Calculations on CaPd2As2 [I4/mmm] with PBEsol yield a lowest zone-center optical phonon frequency (negative if imaginary) of 43.34 cm⁻¹, a mean linear thermal expansivity at 300 K of 16.43 10⁻⁶/K, a macroscopic Grüneisen parameter at 300 K of 2.273, a Cp (300 K) of 125.20 J/(mol K) and a S(298.15 K) of 202.95 J/(mol K). In the lab, CaPd2As2 (I4/mmm) shows a heat capacity of 123 J/(mol K) (300 K, relaxation calorimetry).
With r2SCAN, we obtain for cubic SnIrMnTi [F-43m] an energy above the convex hull of 126 meV/atom, an E_coh of 5.00 eV/atom, a DOS(EF) of 0.46 per eV per atom, a Sommerfeld parameter γ from the bare DOS at EF of 4.36 mJ/(mol K²), a ρ of 10.79 g/cm³ and a heat of formation with spin-orbit effects included of -0.420 eV/atom.
Calculations on cubic CoAsS [P213] with r2SCAN yield a Cv(50 K) of 6.0 J/(mol K), a Cv(100 K) of 27.3 J/(mol K), a Cv(200 K) of 54.9 J/(mol K), a Cv(298 K) of 64.5 J/(mol K), a Cv(600 K) of 72.0 J/(mol K) and a Cv(1000 K) of 73.8 J/(mol K). Experimentally, CoAsS (cobaltite, Pca21) has a heat capacity of 68.7 J/(mol K).
Calculations on cubic Zr4N [Pm-3m] with PET-OMAD-S (machine-learned potential) yield a lowest zone-center optical phonon frequency (negative if imaginary) of 165.9 cm⁻¹, a mean linear thermal expansivity at 300 K of 5.911 10⁻⁶/K, a macroscopic Grüneisen parameter at 300 K of 1.150, a Cp (300 K) of 112.25 J/(mol K) and a S(298.15 K) of 152.20 J/(mol K).
With r2SCAN, we obtain for tetragonal Mo5VSi2 [P-4m2] an energy above the convex hull of 0.0 meV/atom, an E_coh of 5.67 eV/atom, a DOS(EF) of 0.48 per eV per atom, a Sommerfeld parameter γ from the bare DOS at EF of 9.04 mJ/(mol K²) and a ρ of 8.54 g/cm³.
Calculations on Cd3O2S [Cc] with r2SCAN yield an entropy of lattice vibrations at 50 K of 32.4 J/(mol K), an entropy of lattice vibrations at 100 K of 74.4 J/(mol K), an entropy of lattice vibrations at 200 K of 141.0 J/(mol K), an entropy of lattice vibrations at 298 K of 190.8 J/(mol K), an entropy of lattice vibrations at 600 K of 288.6 J/(mol K) and an entropy of lattice vibrations at 1000 K of 363.0 J/(mol K).
Calculations on BiCuO4 [Cmmm] (-0.5% biaxial strain in the (001) plane) with PBEsol+DMFT yield a linear specific heat coefficient γ of 9.234 mJ/(mol K²).
With r2SCAN, we obtain for tetragonal AuCo2Sc5 [I4/mcm] an energy above the convex hull of 60 meV/atom, an E_coh of 4.48 eV/atom, a DOS(EF) of 0.63 per eV per atom, a Sommerfeld parameter γ from the bare DOS at EF of 11.76 mJ/(mol K²), a ρ of 5.93 g/cm³ and a heat of formation with spin-orbit effects included of -0.374 eV/atom.